First-principles data

## K3Mg2CdCl9 (space group P-3m1, trigonal)
r²SCAN+rVV10 results
principal EFG component V_zz at the Mg site: 0.026 ×10²¹ V/m²
asymmetry parameter η of the Mg EFG tensor: 0.00
magnitude of the Mg quadrupole coupling constant: 0.125 MHz
max. NQR freq. (Mg): 0.038 MHz
principal EFG component V_zz at the Cd site: -0.41 ×10²¹ V/m²
asymmetry parameter η of the Cd EFG tensor: 0.00

## HfNb2Si2 (space group P4/mbm, tetragonal)
GGA-PBEsol results
volume: 16.1 Å^3/atom

## MgHg2 (space group P4/nmm)
r²SCAN results
volume: 22.7 Å^3/atom
experiment: MgHg2 (I4/mmm): volume = 21.60 Å³/atom (diffraction)

## Co2B (space group Pnma, orthorhombic), (1 0 0) facet, outermost layer a half layer of Co, subsurface Co and, on the other side, outermost layer a half layer of Co, subsurface Co and 2 B
r²SCAN results
average surface energy of the two slab faces: 2.67 J/m²
mean direction-averaged surface stress (tensile positive): 3.6 N/m

## LiTeO2Br (space group P21/m)
r²SCAN+rVV10 results
principal EFG component V_zz at the Br site: -7.47 ×10²¹ V/m²
asymmetry parameter η of the Br EFG tensor: 0.91
magnitude of the Br quadrupole coupling constant: 55.8 MHz
max. NQR freq. (Br): 31.5 MHz

## α-Al2O3 (space group R-3c, rhombohedral), Cu_i-La_Al complex
r²SCAN results
remark: La_Al–Cu_i(+2) is lower with its parts further apart
binding energy (La_Al× + Cu_i•• → (La_Al–Cu_i)••, positive = bound): 0.26 eV

## CrRu/a-ZrO2
r²SCAN with HSE06 band edges results
remark: a learned potential made the glass; doubtful
p-type SBH: 3.647 eV

## Tl2CuCdF6 (space group I4/mmm, tetragonal)
HSE results
calculated direct band gap: 4.26 eV
calculated fundamental gap including spin–orbit effects: 4.25 eV

## HfSiTe (space group P4/nmm, tetragonal), hole transport
r²SCAN + SOC results
remark: The undoped crystal's own electrons and holes change the coefficient by 10 μV/K or more up to 10²¹ per cm³ at 300 K, up to 10²¹ at 600 K and up to 10²¹ at 900 K, and the second set's often at heavier doping and lower temperature too. Those values, of which some even have their sign reversed, hang on the overlap, and on giving electrons and holes the same relaxation time. r2SCAN can close a real gap. HSE06 gives these bands no gap
thermopower at 600 K for a doping level of 1e+20 cm⁻³: -5 μV/K

## Mn5SiB2 (space group I4/mcm, tetragonal)
r²SCAN results
298 K rms displacement ⟨u_c²⟩^(1/2) of manganese atoms: 0.061 Å
r.m.s. amplitude of thermal vibration of Mn transverse to the c-axis at T = 298 K: 0.058 Å
298 K rms displacement ⟨u_c²⟩^(1/2) of silicon atoms: 0.065 Å
r.m.s. amplitude of thermal vibration of Si transverse to the c-axis at T = 298 K: 0.058 Å
298 K rms displacement ⟨u_c²⟩^(1/2) of boron atoms: 0.069 Å
r.m.s. amplitude of thermal vibration of B transverse to the c-axis at T = 298 K: 0.066 Å

## K3Sr (space group Pm-3m, cubic)
r²SCAN results
magnetization M: 0.00 μ_B/atom

## Cs7SiAs7SeS14 (space group P1, triclinic)
r²SCAN+rVV10 results
volume: 31.7 Å^3/atom

## KLi2VCl6 (space group R-3, rhombohedral)
r²SCAN+U+rVV10 results
principal EFG component V_zz at the Cl site: 7.97 ×10²¹ V/m²
asymmetry parameter η of the Cl EFG tensor: 0.18
magnitude of the Cl quadrupole coupling constant: 15.7 MHz
max. NQR freq. (Cl): 7.91 MHz

## Ba2Pt4ZnIn3 (space group P-4m2, tetragonal)
r²SCAN results
density of electronic states at ε_F: 0.49 per eV per atom

## BaPd3Bi (space group Imma, orthorhombic)
r²SCAN+rVV10 results
E_form: -0.51 eV atom⁻¹

## RbSnSe2S (space group P-1)
r²SCAN+rVV10 results
shortest Se–Se bond length: 2.39 Å
nearest-neighbour Sn–S distance: 2.43 Å
nearest-neighbour Sn–Se distance: 2.53 Å
nearest-neighbour Rb–S distance: 3.41 Å

## NASICON-type RbZr2(PO4)3, V_O center, 36f (0.03, 0.2, 0.9)
r²SCAN with HSE06 band edges results
ZPL for capture of a valence-band hole (initial charge state +1): 3.47 eV

## SiSe2 (space group P21/c, monoclinic), Si_i center
r²SCAN+rVV10 with HSE06 band edges results
zero-phonon energy for electron capture at a centre of charge +1: 2.16 eV
Franck–Condon shift for electron capture at charge +1: 0.38 eV
average phonon energy for electron capture in charge state +1: 24 meV
lower bound on the Huang–Rhys factor S for electron capture in charge state +1: 15.5
classical barrier height E_b for radiationless electron capture at defect charge +1: 2.12 eV
emission maximum assuming radiative electron capture by a center of charge +1: 1.79 eV

## RbDyO2 (space group R-3m, rhombohedral), V_Dy center
r²SCAN with HSE06 band edges results
zero-phonon energy for electron capture at a centre of charge -2: 3.06 eV
Franck–Condon shift for electron capture at charge -2: 1.03 eV
average phonon energy for electron capture in charge state -2: 36 meV
lower bound on the Huang–Rhys factor S for electron capture in charge state -2: 28.5
classical barrier height E_b for radiationless electron capture at defect charge -2: 0.99 eV
emission maximum assuming radiative electron capture by a center of charge -2: 2.02 eV

## SiGe (100) contacted by Hf5Ga3
r²SCAN with HSE06 band edges results
remark: this method failed its lab check
n-type SBH: 0.50 eV
p-type SBH: 0.54 eV

## WFeB4 (space group P-6m2, hexagonal)
r²SCAN results
principal EFG component V_zz at the W site: -23.1 ×10²¹ V/m²
asymmetry parameter η of the W EFG tensor: 0.00
principal EFG component V_zz at the Fe site: -9.11 ×10²¹ V/m²
asymmetry parameter η of the Fe EFG tensor: 0.00

## ScRuGa (space group P-62m, hexagonal)
r²SCAN results
L* value: 78
a* (CIELAB colour): 5
CIE 1976 b* coordinate: 5
CIELAB chroma: 7

## VCo5 (space group Cmmm)
HSE results
calculated energy band gap: 0.00 eV

## Tb3Co3Ga (space group Cmcm, orthorhombic)
r²SCAN results
volume: 19.2 Å^3/atom